We ran PET-MAD-S 1.6+D3(BJ) (machine-learned potential) on a sheet of β-InSe (P63/mmc) (1 layer) and found that its cleavage energy is 0.30 J/m2. When CuBS2 (Pna21) is calculated with HSEsol, the volume is 13.9 Å³/atom. When Pd2ThSi2 (I4/mmm) is calculated with r2SCAN meta-GGA, the mean absorption of a small sphere in water from 700 to 1350 nm is 7.1 μm² per μm³ and the mean absorption of a small sphere in water from 400 to 700 nm is 19.7 μm² per μm³. When Hg3Tl2Ge2Te8 (P222) is calculated with HSE06 hybrid DFT, the calculated least direct gap is 1.08 eV. When TaRb3O4 (C2) is calculated with r2SCAN meta-GGA, the density is 4.40 g/cm³ and the energy above competing phases is 28 meV/atom. We ran PBE+D3 on Ga2Au (Fm-3m) (at 10 GPa) and found that its volume is 17.3 Å³/atom. As measured, Ga2Au (Fm-3m) at ambient pressure has a volume of 18.57 Å³/atom (diffraction). When Sn2Pd4Ba (I4/mcm) is calculated with DFT (PBE), the net moment is 0.00 μB/atom. We ran DFT (PBE) on B2 BePd (Pm-3m) and found that its density is 8.47 g/cm³, its energy above competing phases is -139 meV/atom, its cohesive energy is 4.30 eV/atom and its states at Fermi level is 0.49 per eV per atom. In experiments on it, the density is 8.54 g/cm³ (X-ray density). When NpTe (Fm-3m) is calculated with r2SCAN meta-GGA, the net moment is 0.00 μB/atom. We ran r2SCAN meta-GGA on LuSF (P63/mmc) and found that its energy of formation is -3.22 eV/atom. When AlNi6Ti (P4/mmm) is calculated with r2SCAN meta-GGA (remark: the magnetic order is undecided), the largest atomic moment is 0.14 μB, the magnetisation is 0.08 T, the size of the spin polarisation at Fermi level is 70 % and the lead of parallel spins over the best other order is 2 meV per magnetic atom. When antiperovskite Ca3NSb (uniaxial strain ε = -1.6% along [001]) is calculated with RPBE, the mean electron mass is 0.18 m_e.